Simulation summary

* Ti4S2Se5Te (P3m1, No. 156), on the lattice of Zr4S2Se5Te: r²SCAN+D3(BJ) mean distance to the nearest neighbour 2.581 Å, mean distance from the Ti site to its 6 nearest neighbours 2.605 Å
* ZnP4 (P41212), O on P's site, site 8b at 0.01 0.9 0.13, in the growth that favours it most: r²SCAN with HSE06 band edges (remark: further charges may be stable) formation energy with Fermi level at valence band top (charge +1) 0.67 eV, formation energy with Fermi level at valence band top (charge -1) 2.27 eV
* Y2La2ON3 (Pm, No. 6): DFT-PBEsol density 6.765 g/cm³, mean distance to the nearest neighbour 2.463 Å, lattice constant a 6.109 Å, lattice constant b 3.527 Å, lattice constant c 6.193 Å, β of the conventional cell 109.1 °
* La2Pt4Zn5 (Fmmm, No. 69): DFT-r2SCAN nearest neighbours (Pt–Zn) 2.54 Å, nearest neighbours (La–Pt) 3.09 Å
* SrPb4S5 (Immm, No. 71): r²SCAN+rVV10 hole mass (along b) 0.19 m_e, hole mass (along a) 0.25 m_e, hole mass (along c) 0.46 m_e
* TiCo2B4 (Immm), (101) surface, ending in Ti over B: DFT-r2SCAN work function 3.49 eV
* Pd14AgSb (I4/mmm, No. 139): DFT-r2SCAN shear modulus 41 GPa, Young's modulus 115 GPa
* Fe2(NH3)10OCl4·8NH3 (P-1, No. 2): r²SCAN+U+rVV10 elastic constant (C11) 27.8 GPa, elastic constant (C12) 11.8 GPa, elastic constant (C13) 11.6 GPa, elastic constant (C22) 19.0 GPa, elastic constant (C23) 12.1 GPa, elastic constant (C33) 21.7 GPa
* NiFeB metallic glass (atomic ratio Ni:Fe:B = 57:33:10): DFT-r2SCAN (remark: a learned potential made the glass) harmonic heat capacity (100 K) 0.238 J/(g K), harmonic heat capacity (150 K) 0.327 J/(g K), harmonic heat capacity (200 K) 0.377 J/(g K), harmonic heat capacity (250 K) 0.405 J/(g K), harmonic heat capacity (300 K) 0.423 J/(g K), harmonic heat capacity (400 K) 0.442 J/(g K)
* Cm5Nb2O12 (C2/m, No. 12): DFT-r2SCAN distance to the next valence band of its spin 1.14 eV
* K2Ac2Hf3O10 (I4/mmm): DFT-r2SCAN mean Bader charge (K) 0.84 e, mean Bader charge (Ac) 2.29 e, mean Bader charge (Hf) 2.64 e, mean Bader charge (O) -1.42 e
* PbFeO(BO3) (Pnma, No. 62): r²SCAN+U electron mass (along a) 10 m_e, electron mass (along c) 11 m_e
* Cu2ZnSnS4 (I-42m, No. 121): DFT-PBEsol volume 19.4 Å³ per atom; vs observed: Cu2ZnSnS4 (I-4): volume 20.02 Å³/atom (293 K, diffraction)
* Sc5Ag4Si (P4/mmm, No. 123): DFT-r2SCAN (remark: doubtful: the average over energy may be far from the value at the Fermi level itself, and can even change the other way) density of states within about 0.2 eV of the Fermi level 0.764 states/eV per atom
* Y4NiRu2 (R-3m): DFT-r2SCAN shear modulus 30.7 GPa, Young's modulus 82.4 GPa, Poisson ratio 0.34, density 6.66 g/cm³, hydrostatic bulk modulus 87.9 GPa, universal anisotropy index 1.8
* BaAg6O4 (Pnna, No. 52): DFT-r2SCAN (remark: without LO-TO splitting) highest zone-center phonon 536 cm⁻¹
* Hf6Rh7Ga16 (Fm-3m, No. 225): DFT-r2SCAN (remark: has imaginary modes) most imaginary phonon frequency -40 cm-1, highest phonon frequency 264 cm-1
* Pt3Si (Pnma, No. 62): r²SCAN+SOC (remark: The undoped crystal's own electrons and holes change the coefficient by 10 μV/K or more up to 10²¹ per cm³ at 300 K, up to 10²¹ at 600 K and up to 10²¹ at 900 K, and the second set's often at heavier doping and lower temperature too. Those values hang on the overlap, and on giving electrons and holes the same relaxation time) undoped Seebeck coefficient (300 K) 4 μV/K, undoped Seebeck coefficient (600 K) 6 μV/K, undoped Seebeck coefficient (900 K) 4 μV/K
* TbCoSi3 (I4mm, No. 107): DFT-r2SCAN absorption of a small sphere in water (400 to 700 nm) 12 μm²/μm³, absorption of a small sphere in water (700 to 1350 nm) 4.0 μm²/μm³
* Rb2SrPuO6 (Fm-3m, No. 225): DFT-r2SCAN energy above hull 48 meV/atom, cohesive energy 4.68 eV/atom, density 5.71 g/cm³, formation energy with spin-orbit coupling -2.404 eV/atom
* V3FeGa2 (Cmmm, No. 65): DFT-r2SCAN resistivity times mean free path along worst axis 36.4 ×10⁻¹⁶ Ω m²
* Ba2AgGa (P2_1/m, No. 11): DFT-r2SCAN elastic constant (C46) -1.3 GPa
* PtPd2Ga (Fmmm, No. 69): PET-MAD-S 1.6 (machine-learned potential) volume 14.9 Å³ per atom
* Sc8InAl2 (Immm): DFT-r2SCAN quadrupole coupling size (Al) 5.73 MHz, highest NQR line (Al) 1.54 MHz